Crystal, Space group, System, Method, Computed bandgap [eV], measured
ordered AgBr₀.₅I₀.₅, "P6₃mc, #186", -, GLLB-SC, 2.21, -
Ag₃TiBr₂F₆, "C2/m, #12", -, HSE, 0.00, -
CaVO(AsO4), P21, -, HSE, 2.23, -
yttrium scandium indium nitride (YSc₂InN₄), "Cmmm, #65", biaxially strained by +1% in the (001) plane, TASK, 1.52, -
V3S5, P-1, -, HSE, 0.00, -
MgTiAg₄ intermetallic, "Cmmm, #65", +1.5% uniaxial deformation along [100], SCAN+rVV10, 0.00, -
vanadium chromium silicide (VCr₂Si), "Ama2, #40", -, r²SCAN, 0.00, -
lithium mercury oxide (LiHgO), "I4/mmm, #139", -, HSE, 1.91, -
barium hafnium nitride (BaHfN₂), "P4/nmm, #129", -, DD-r²SCANH with spin-orbit coupling, 2.57, "band gap = 2.17 eV (polycrystal, optical absorption edge)"
BaYAgTe₂S, "Cmcm, #63", -, r²SCAN+rVV10, 1.15, -
Sc₄CoPt₃ intermetallic, "Pmm2, #25", -, vdW-DF-cx, 0.00, -
lithium aluminum tantalum fluoride (Li₆Al₃TaF₂₀), "Cmm2, #35", -, GW (G₀W₀@r²SCAN), 7.37, -
hafnium aluminum phosphide (Hf₄AlP), "I422, #97", -, HSE, 0.00, -
NbMoNi₆ intermetallic, "Pmm2, #25", -, r²SCAN, 0.00, -
wurtzite GaP, "P6₃mc, #186", sheared by +1.12% between the [11̄00] and [112̄0] axes, GGA-PBEsol, 1.25, "GaP (P63mc): band gap = 2.19 eV (nanostructure, film, 10 K, photoluminescence excitation)"
GaSn₄ intermetallic, "C2/m, #12", -, r²SCAN, 0.00, -